{"formula": "LiSnCl3", "sg": "R3c", "xc": "HSE06", "calculated energy gap [eV]": 4.7}
{"formula": "tetragonal Ag2ZnPbS4", "sg": "I-4, no. 82", "case": "-0.5% (001) biaxial strain", "xc": "r²SCAN50", "calculated energy gap [eV]": 3.1}
{"formula": "monoclinic Ca2Si3O8", "sg": "C2/m, no. 12", "case": "in the unit cell of Ca2Ge3O8", "xc": "DD-RSH-CAM", "calculated energy gap [eV]": 7.4}
{"formula": "orthorhombic benzene (C6H6)", "case": "+2.25% (010) biaxial strain", "xc": "MVS", "calculated energy gap [eV]": 5.0, "expt.": "unstrained C6H6 (Pbca): band gap 7.6 eV (lower end of the quoted range of measured gaps)"}
{"formula": "tetragonal Zr2FePd9", "sg": "P4/mmm, no. 123", "xc": "r²SCAN", "calculated energy gap [eV]": 0.0}
{"formula": "cubic NaHg3F8", "sg": "Pm-3m, no. 221", "xc": "HSE06", "calculated energy gap [eV]": 0.0}
{"formula": "orthorhombic SiSe", "sg": "Cmc2_1, no. 36", "xc": "DD-RSH-CAM with spin-orbit coupling", "calculated energy gap [eV]": 1.1}
{"formula": "cubic YPd7", "sg": "Fm-3m, no. 225", "xc": "HSE12", "calculated energy gap [eV]": 0.0}
{"formula": "tetragonal Rb2YbCdAs2", "sg": "P-4m2, no. 115", "xc": "HSE06", "calculated energy gap [eV]": 1.0}
{"formula": "triclinic KSn2VCl8", "sg": "P-1, no. 2", "xc": "HSE06", "calculated energy gap [eV]": 2.4}
{"formula": "triclinic Zn3CdHg2S6", "sg": "P1, no. 1", "xc": "PBEsol0", "calculated energy gap [eV]": 2.6}
{"formula": "orthorhombic NbPtGe", "sg": "Pnma, no. 62", "xc": "HSEsol", "calculated energy gap [eV]": 0.0, "expt.": "band gap 0 eV (metallic, no gap)"}